Simulation summary

r2SCAN+rVV10 predicts that rhombohedral SnBiSb₂ (tin bismuth antimonide) (R3̄m) has a convex hull distance ΔE_hull of 33 meV/atom, a cohesive energy (E_coh) of 2.88 eV/atom, a N(E_F) of 0.50 per eV per atom, a Sommerfeld parameter γ from the bare DOS at E_F of 4.72 mJ/(mol K²), a density of 7.92 g/cm^3 and an energy of formation including the spin-orbit interaction of 0.036 eV/atom.
r2SCAN gives hexagonal Ti₄SiAsN₂ (P6̄m2) a convex hull distance ΔE_hull of 95 meV/atom, a cohesive energy (E_coh) of 5.82 eV/atom, a N(E_F) of 0.43 per eV per atom, a Sommerfeld parameter γ from the bare DOS at E_F of 8.08 mJ/(mol K²) and a density of 5.32 g/cm^3.
r2SCAN+rVV10 gives Ga₅Ge₂₀Se₇₅ glass (remark: a learned potential made the glass) a lattice vibrational entropy at 300 K of 4.90 k_B per atom and a vibrational zero-point energy of 27.7 meV/atom.
r2SCAN predicts that KBaBiPoO6 (P21/m) has a convex hull distance ΔE_hull of 6 meV/atom, a cohesive energy (E_coh) of 4.08 eV/atom, a N(E_F) of 0.10 per eV per atom, a Sommerfeld parameter γ from the bare DOS at E_F of 2.4 mJ/(mol K²), a density of 7.11 g/cm^3 and an energy of formation including the spin-orbit interaction of -1.515 eV/atom.
r2SCAN gives monoclinic lanthanum orthoantimonate (LaSbO4) (P2₁/c) a Cv (T = 50 K) of 22.2 J/(mol K), a Cv (T = 100 K) of 51.6 J/(mol K), a Cv (T = 200 K) of 92.4 J/(mol K), a Cv (T = 298 K) of 115.2 J/(mol K), a Cv (T = 600 K) of 139.2 J/(mol K) and a Cv (T = 1000 K) of 145.8 J/(mol K).
PBEsol+DMFT gives tetragonal CaMnRhP₂ (calcium manganese rhodium phosphide) (I4̄m2) a linear specific heat coefficient γ of 6.255 mJ/(mol K²).
PBEsol+DMFT predicts that tetragonal YCoAl₅ intermetallic (P4/mmm) (uniaxial ε_[100] = +3%, ε_⊥ = 0) has a linear specific heat coefficient γ of 4.886 mJ/(mol K²).
PBEsol+DMFT predicts that the (100) surface of tetragonal WRu₄Al₃ intermetallic (I4/mmm) (film thickness 4.2 Å) has a linear specific heat coefficient γ of 28.368 mJ/(mol K²).
PBEsol+DMFT predicts that orthorhombic WTi₂Si₆ (tungsten titanium silicide) (C222) has a linear specific heat coefficient γ of 6.183 mJ/(mol K²).
Measurements on LaPtGe (I41md) find a Sommerfeld coefficient of 7.11 mJ/(mol K²) (from 3.2 to 7.7 K, by heat capacity, on a polycrystal). r2SCAN predicts that tetragonal LaPtGe (lanthanum platinum germanide) (I4₁md) has a convex hull distance ΔE_hull of 0.0 meV/atom, a cohesive energy (E_coh) of 5.70 eV/atom, a N(E_F) of 0.57 per eV per atom, a Sommerfeld parameter γ from the bare DOS at E_F of 3.99 mJ/(mol K²), a density of 9.76 g/cm^3 and an energy of formation including the spin-orbit interaction of -1.195 eV/atom.
r2SCAN+rVV10 gives Si₀.₅₄Zr₀.₂₅Al₀.₂₁O₀.₇₄N₀.₇₇ glass (remark: a learned potential made the glass) a lattice vibrational entropy at 300 K of 1.65 k_B per atom and a vibrational zero-point energy of 95.2 meV/atom.
PBEsol+DMFT predicts that tetragonal Ti₄MnAu₃ intermetallic (P4/mmm) has a linear specific heat coefficient γ of 25.784 mJ/(mol K²).
Measurements on MgB2 (P6/mmm) find a linear thermal expansion coefficient of 8.3 10⁻⁶/K (298 K, approximate value), a heat capacity of 48.09 J/(mol K) (298.81 K, corrected for impurities) and a standard entropy of 8.6 cal/(mol K) (298 K). r2SCAN gives AlB2-type magnesium diboride (MgB2) an orientation-averaged linear thermal expansion coefficient α_L(300 K) of 7.923 ×10⁻⁶ K⁻¹, an overall Grueneisen parameter (T = 300 K) of 1.272, an isobaric heat capacity at 300 K of 48.69 J/(mol K) and a standard entropy at 298.15 K of 33.15 J/(mol K).
r2SCAN gives monoclinic La₂ZnIn₃ intermetallic (Cm) a convex hull distance ΔE_hull of 13 meV/atom, a cohesive energy (E_coh) of 3.38 eV/atom, a N(E_F) of 0.34 per eV per atom, a Sommerfeld parameter γ from the bare DOS at E_F of 4.80 mJ/(mol K²) and a density of 7.08 g/cm^3.
r2SCAN predicts that orthorhombic ScMg₂Al intermetallic (Cmcm) has a convex hull distance ΔE_hull of 41 meV/atom, a cohesive energy (E_coh) of 2.96 eV/atom, a N(E_F) of 0.57 per eV per atom, a Sommerfeld parameter γ from the bare DOS at E_F of 5.36 mJ/(mol K²) and a density of 2.45 g/cm^3.
When CsBr (CsCl type, Pm-3m) is measured, the Grüneisen parameter is 2.05 (270 K, thermal expansion). When CsBr (Pm-3m) is measured, the heat capacity is 52.9 J/(mol K) (298 K) and the standard entropy is 113.1 J/(mol K) (298 K). When CsBr (cubic, Pm-3m) is measured, the linear thermal expansion coefficient is 48 10⁻⁶/K (single crystal). PBEsol predicts that B1 caesium bromide (CsBr) has an orientation-averaged linear thermal expansion coefficient α_L(300 K) of 37.76 ×10⁻⁶ K⁻¹, an overall Grueneisen parameter (T = 300 K) of 1.617, an isobaric heat capacity at 300 K of 52.26 J/(mol K) and a standard entropy at 298.15 K of 116.90 J/(mol K).
r2SCAN gives monoclinic RbSbO₂ (C2/c) a lowest q = 0 optical phonon frequency ν_opt (minus sign if imaginary) of 58.93 cm^-1, an orientation-averaged linear thermal expansion coefficient α_L(300 K) of 29.25 ×10⁻⁶ K⁻¹, an overall Grueneisen parameter (T = 300 K) of 1.117, an isobaric heat capacity at 300 K of 87.04 J/(mol K) and a standard entropy at 298.15 K of 123.28 J/(mol K).
When TiSi2 (Fddd) is measured, the Sommerfeld coefficient is 3.36 mJ/(mol K²) (face-centred orthorhombic, single crystal, low-temperature heat capacity). PBEsol+DMFT gives C54 titanium disilicide (TiSi2) (Fddd) a linear specific heat coefficient γ of 2.904 mJ/(mol K²).
PBEsol+DMFT gives the (110) surface of tetragonal Sc₃Co₂Pd intermetallic (P4/mmm) (film thickness 6.7 Å) a linear specific heat coefficient γ of 17.982 mJ/(mol K²).
r2SCAN predicts that tetragonal Ag₅Zn₃ intermetallic (P4/mmm) has a convex hull distance ΔE_hull of 14 meV/atom, a cohesive energy (E_coh) of 2.37 eV/atom, a N(E_F) of 0.27 per eV per atom, a Sommerfeld parameter γ from the bare DOS at E_F of 5.04 mJ/(mol K²) and a density of 9.55 g/cm^3.
r2SCAN gives tetragonal Ti₈CuAg₃ intermetallic (P4/mmm) a convex hull distance ΔE_hull of 0.0 meV/atom, a cohesive energy (E_coh) of 4.23 eV/atom, a N(E_F) of 0.55 per eV per atom, a Sommerfeld parameter γ from the bare DOS at E_F of 15.5 mJ/(mol K²) and a density of 6.42 g/cm^3.
r2SCAN predicts that tetragonal Ca₂Ni₄IrGe₃ (calcium nickel iridium germanide) (P4̄m2) has a convex hull distance ΔE_hull of 86 meV/atom, a cohesive energy (E_coh) of 4.59 eV/atom, a N(E_F) of 0.88 per eV per atom, a Sommerfeld parameter γ from the bare DOS at E_F of 20.7 mJ/(mol K²), a density of 7.53 g/cm^3 and an energy of formation including the spin-orbit interaction of -0.437 eV/atom.
PET-OMAD-S (machine-learned potential) gives B2 PtSc (Pm3̄m) an orientation-averaged linear thermal expansion coefficient α_L(300 K) of 14.83 ×10⁻⁶ K⁻¹, an overall Grueneisen parameter (T = 300 K) of 2.666, an isobaric heat capacity at 300 K of 49.42 J/(mol K) and a standard entropy at 298.15 K of 85.90 J/(mol K).
r2SCAN gives Hf3Fe2Ni (P4/mmm) a convex hull distance ΔE_hull of 64 meV/atom, a cohesive energy (E_coh) of 5.74 eV/atom, a N(E_F) of 0.51 per eV per atom, a Sommerfeld parameter γ from the bare DOS at E_F of 7.20 mJ/(mol K²), a density of 12.43 g/cm^3 and an energy of formation including the spin-orbit interaction of -0.242 eV/atom.
PBEsol+DMFT predicts that orthorhombic WCo intermetallic (Pmma) has a linear specific heat coefficient γ of 4.788 mJ/(mol K²).
r2SCAN predicts that Sn-doped Ni₃In₇ (Sn on 4/14 In sites) has a volume change relative to the constituent elements of -10.5 %, an enthalpy of formation of -0.171 eV/atom and a reaction energy for formation from competing phases of 0.0081 eV/atom.
r2SCAN gives triclinic ScTi₃S₆ (scandium titanium sulfide) (P1̄) a convex hull distance ΔE_hull of 29 meV/atom, a cohesive energy (E_coh) of 5.33 eV/atom, a N(E_F) of 0.19 per eV per atom, a Sommerfeld parameter γ from the bare DOS at E_F of 4.4 mJ/(mol K²) and a density of 3.29 g/cm^3.
r2SCAN, harmonic predicts that half-Heusler SnPtMn has an upper-to-lower edge frequency ratio of the lowest phonon band gap (r2SCAN, 1 if no gap) of 1, a zero-point energy (r2SCAN) of 25.1 meV/atom and a r²SCAN-calculated S_vib at 298 K of 114.0 J/(mol K).
PET-OMAD-S (machine-learned potential) gives CuAgAl2Se4 (I-4) an orientation-averaged linear thermal expansion coefficient α_L(300 K) of 5.561 ×10⁻⁶ K⁻¹, an overall Grueneisen parameter (T = 300 K) of 0.636, an isobaric heat capacity at 300 K of 185.44 J/(mol K) and a standard entropy at 298.15 K of 290.56 J/(mol K).
PET-MAD, harmonic, at constant volume, on a structure that the potential relaxed and DFT didn't gives SnOS (I4/m) a harmonic vibrational heat capacity at T = 298 K using a machine-learning force field (MLFF) of 62.7 J/(mol K).
r2SCAN gives monoclinic FeNi₄Pd intermetallic (C2/m) a convex hull distance ΔE_hull of 51 meV/atom, a cohesive energy (E_coh) of 4.61 eV/atom, a N(E_F) of 0.69 per eV per atom, a Sommerfeld parameter γ from the bare DOS at E_F of 9.72 mJ/(mol K²) and a density of 9.52 g/cm^3.
r2SCAN+rVV10 predicts that La6BiAs5 (C2/m) has a convex hull distance ΔE_hull of 22 meV/atom, a cohesive energy (E_coh) of 5.33 eV/atom, a N(E_F) of 0.04 per eV per atom, a Sommerfeld parameter γ from the bare DOS at E_F of 1.1 mJ/(mol K²), a density of 6.42 g/cm^3 and an energy of formation including the spin-orbit interaction of -1.728 eV/atom.